Computed values

As measured, Fe3O4 (Fd-3m) has a volume of 10.57 Å³/atom (diffraction).
Q: What does r2SCAN+U give for ferroferric oxide (Fe₃O₄) (space group P2₁/m)?
A: The volume is 10.9 Å³/atom.

Q: What does HSE06+SOC give for holes in BaO₂Pt (space group Cmcm)?
A: The Seebeck coefficient at 900 K (doping 1e+18 per cm³) is 763 μV/K, the Seebeck coefficient at 900 K (doping 1e+19 per cm³) is 564 μV/K, the Seebeck coefficient at 900 K (doping 1e+20 per cm³) is 365 μV/K and the Seebeck coefficient at 900 K (doping 1e+21 per cm³) is 160 μV/K.

Q: What does r²SCAN give for Ir₃La₂Rh (space group R3̄m)?
A: The formation energy is -0.77 eV/atom.

Task: estimate the HSE06 result for Mg3Si2As4 (space group C2/c).
Answer: calculated least direct gap 1.38 eV and calculated band gap with spin-orbit coupling 1.17 eV

Q: What does r²SCAN give for YPb3 (space group Pm-3m)?
A: The states at the Fermi level is 0.66 per eV per atom.

Task: estimate the r²SCAN result for Ag₂Cr₃NiSe₈ (space group R3̄m).
Answer: field gradient Vzz (Cr) 1.33 ×10²¹ V/m², field gradient's asymmetry (Cr) 0.80, quadrupole coupling size (Cr) 4.84 MHz and highest NQR line (Cr) 2.66 MHz

Task: estimate the r²SCAN result for BaPtSi₂ (space group R3̄m).
Answer: states at the Fermi level 0.32 per eV per atom

Task: estimate the RPA@PBEsol result for Co₂Ta (space group I4/mmm) (remark: doubtful: it includes the strain energy of another functional's geometry).
Answer: formation energy -0.04 eV/atom

Q: What does r²SCAN give for YMgGa4 (space group P-6m2)?
A: The interband ε2 (3 eV) is 17 and the interband ε2 (5 eV) is 6.8.

Task: estimate the r²SCAN result for a vacancy of Ga next to interstitial H in zinc-blende GaP (space group F-43m) (remark: v_Ga can rearrange into a lower defect).
Answer: binding energy (positive if they attract) (v_Ga(-1) + H_i(+1) → v_Ga–H_i(0)) 2.14 eV, binding energy (positive if they attract) (v_Ga(-2) + H_i(+1) → v_Ga–H_i(-1)) 2.44 eV and binding energy (positive if they attract) (v_Ga(-3) + H_i(+1) → v_Ga–H_i(-2)) 2.76 eV

Q: What does r2SCAN+rVV10 give for AcGeS₄Tl (space group P2₁/m)?
A: The energy above hull is 0.0 meV/atom, the cohesive energy is 4.48 eV/atom, the density is 5.61 g/cm³ and the formation energy with spin-orbit coupling is -1.235 eV/atom.

Q: What does LDA give for Au3Pd (space group I4/mmm) (on the lattice of Au3Cu) (remark: doubtful)?
A: The mean Fermi velocity is 9.953 10⁵ m/s.